Calculated properties

[r²SCAN+rVV10] K2Sc2ZrTe6 (space group C2/m): Bader partial charge averaged over K sites = 0.80 e, Bader partial charge averaged over Sc sites = 1.70 e, Bader partial charge averaged over Zr sites = 1.86 e, Bader partial charge averaged over Te sites = -1.14 e
[DFT-r2SCAN] tetragonal B₂Mo₂Ta (space group P4/mbm), (100) face, Mo termination above B: vacuum work function = 4.43 eV
[DFT-HSE06] tetragonal Ir₈Pt (space group I4/mmm), (100) face, 12.2 Å film: vacuum work function = 4.70 eV
[r²SCAN+rVV10] hexagonal indium monotelluride (space group P6̄m2), at 600 K: median group velocity v_g of the heat carriers in the most thermally resistive direction = 0.71 km s⁻¹, median lifetime of the phonons responsible for heat conduction along the hardest heat-flow direction = 32 ps
[r²SCAN+rVV10] C6H15NO4 (space group C2): atomic volume = 7.8 Å³ per atom [observed: volume 8.24 Å³/atom (173 K, diffraction)]
[DFT-r2SCAN] SrCoC (space group P21/c): electric field gradient V_zz at Sr = -5.49 ×10²¹ V/m², quadrupole asymmetry parameter for strontium = 0.15, magnitude of C_Q(Sr) = 40.5 MHz, position of the highest-frequency peak in the strontium NQR spectrum = 6.73 MHz, electric field gradient V_zz at Co = 4.45 ×10²¹ V/m², quadrupole asymmetry parameter for cobalt = 0.92
[DFT-HSE06] trigonal Fe₃GaO₆ (space group P3): calculated VBM–CBM gap = 3.43 eV
[r²SCAN+rVV10] Cm AlGa3N4(010) [wurtzite (11-20)] on I-4 Cu2ZnSnS4(100): ideal work of separation = 0.946 J m⁻², shortest interfacial contact distance = 1.80 Å, dipole potential step across the interface = -0.678 eV
[r²SCAN+rVV10] C14H14ClNO4 (space group P-1): number of electrons in occupied 2p states per C atom = 2.6, centroid of the occupied C 2p PDOS (E_VBM = 0) = -5.87 eV, number of electrons in occupied 1s states per H atom = 0.7, centroid of the occupied H 1s PDOS (E_VBM = 0) = -5.89 eV, number of electrons in occupied 2p states per O atom = 4.3, centroid of the occupied O 2p PDOS (E_VBM = 0) = -4.88 eV
[r²SCAN+rVV10] monoclinic C₆H₁₆Ag₂Cl₄N₂ (space group P2₁/c): E_above_hull = 81 meV atom⁻¹, cohesive energy of the solid = 3.87 eV per atom, ρ = 2.47 g/cm3
[r²SCAN+rVV10 with HSE06 band edges] 3R-molybdenum diselenide, vacant Mo site (Va_Mo), in the growth that favours it most: ΔH_f (E_F = E_VBM + E_g/2) = 3.40 eV
[optPBE-vdW] Ca2Ag5Al2 (space group P4/mmm): atomic volume = 21.4 Å³ per atom
[DFT-r2SCAN] monoclinic Eu₂F₅ (space group C2/c): magnetic moment = 1.86 μB per atom
[DFT-r2SCAN] tetragonal Ba₂LaO₈TaZn₂ (space group P4/mmm): number of electrons in occupied 5p states per Ba atom = 5.9, centroid of the occupied Ba 5p PDOS (E_VBM = 0) = -12.50 eV, number of electrons in occupied 5d states per La atom = 1.2, centroid of the occupied La 5d PDOS (E_VBM = 0) = -3.55 eV, number of electrons in occupied 4f states per La atom = 0.2, centroid of the occupied La 4f PDOS (E_VBM = 0) = -2.40 eV
[DFT-r2SCAN] orthorhombic Si₆Ta₅Ti₅ (space group Amm2), neutral vacant Ti site (Va_Ti) (8-fold site), 32-atom cell: mean outward displacement of first-shell atoms from the defect site = -0.065 Å, largest atomic shift in the host crystal = 0.149 Å
[DFT-r2SCAN] RbCu2TaTe4 (space group Ama2): calculated smallest direct band-gap energy E_g,dir = 1.44 eV